Calculated properties

Task: estimate the r2SCAN+rVV10 result for PdCs2F4 (P4_2/mnm, No. 136).
Answer: volume 23.2 Å³/atom

Measurements on VO2 (P21/c) find a volume of 9.84 Å³/atom (diffraction).
Q: What does HSE06 give for VO2 (Pca21)?
A: The volume is 9.7 Å³/atom.

Task: estimate the r2SCAN result for RaNH (I4mm, No. 107).
Answer: volume 19.2 Å³/atom

Task: estimate the PBE result for Mn3Ag2F12 (C2, No. 5).
Answer: volume 14.5 Å³/atom

Q: What does r2SCAN+U give for TcCrLiO4 (Cmc2_1, No. 36)?
A: The volume is 10.2 Å³/atom.

Q: What does r2SCAN give for U4BaO12 (Im-3m, No. 229)?
A: The volume is 17.8 Å³/atom.

Task: estimate the r2SCAN result for NbGdC2 (P6_3/mmc, No. 194).
Answer: volume 13.8 Å³/atom

Q: What does EAM (force field) give for FeNi5 (P-3m1) (at 2 GPa)?
A: The volume is 10.7 Å³/atom.

Q: What does r2SCAN+U give for Fe3O10Te3Cl (P2_1/c, No. 14)?
A: The volume is 14.5 Å³/atom.

Task: estimate the LDA result for ordered Si0.5Sn0.5 (P6_3mc, No. 186).
Answer: volume 25.9 Å³/atom

Experiment gives Ti2N (I41/amd) a volume of 12.58 Å³/atom (diffraction).
Task: estimate the r2SCAN result for dititanium nitride (P-3m1, No. 164).
Answer: volume 12.3 Å³/atom

Task: estimate the r2SCAN result for RbBaCl3 (R-3).
Answer: volume 39.6 Å³/atom

Q: What does HSE06+D3 give for Nb2LiKO6 (P4mm, No. 99)?
A: The volume is 12.4 Å³/atom.

When Ba2GeSb4S10 (P42/mbc) is measured, the volume is 25.66 Å³/atom (293 K, diffraction).
Task: estimate the r2SCAN+rVV10 result for Ba2GeSb4S10 (P4_2/mbc, No. 135).
Answer: volume 25.9 Å³/atom

In the lab, K (Im-3m) at ambient pressure shows a volume of 72.23 Å³/atom (78 K, diffraction).
Q: What does LDA give for bcc elemental potassium (at 1 GPa)?
A: The volume is 52.2 Å³/atom.

Q: What does PBEsol give for Cd2STe (P-4m2)?
A: The volume is 29.3 Å³/atom.

Task: estimate the r2SCAN+D4 result for C3N2Cl2O2 (P-3m1, No. 164).
Answer: volume 18.3 Å³/atom

Task: estimate the vdW-DF-cx result for Tm2GeI2 (R-3m).
Answer: volume 30.6 Å³/atom

Q: What does r2SCAN+rVV10 give for Cs3Fe2O4 (Immm)?
A: The volume is 23.6 Å³/atom.

In the lab, unstrained ZnSe (F-43m) shows a volume of 22.76 Å³/atom (diffraction).
Q: What does PET-OMat-S+D3(BJ) (machine-learned potential) give for zinc monoselenide (-1% biaxial strain in the (111) plane)?
A: The volume is 22.4 Å³/atom.

Measurements on Rb2PtCl6 (Fm-3m) find a volume of 26.82 Å³/atom (diffraction).
Task: estimate the LDA result for vacancy-ordered double perovskite Rb2PtCl6 (Fm-3m).
Answer: volume 24.1 Å³/atom

In experiments on BiF3 (Fm-3m), the volume is 12.10 Å³/atom (295 K, diffraction).
Q: What does PBEsol give for bismuth(III) fluoride (Ama2, No. 40)?
A: The volume is 13.7 Å³/atom.

Q: What does r2SCAN give for BeRuGe (Pnma, No. 62)?
A: The volume is 12.5 Å³/atom.

In the lab, CsH (Fm-3m) shows a volume of 32.40 Å³/atom (diffraction).
Q: What does r2SCAN give for CsH (I4/mcm)?
A: The volume is 44.2 Å³/atom.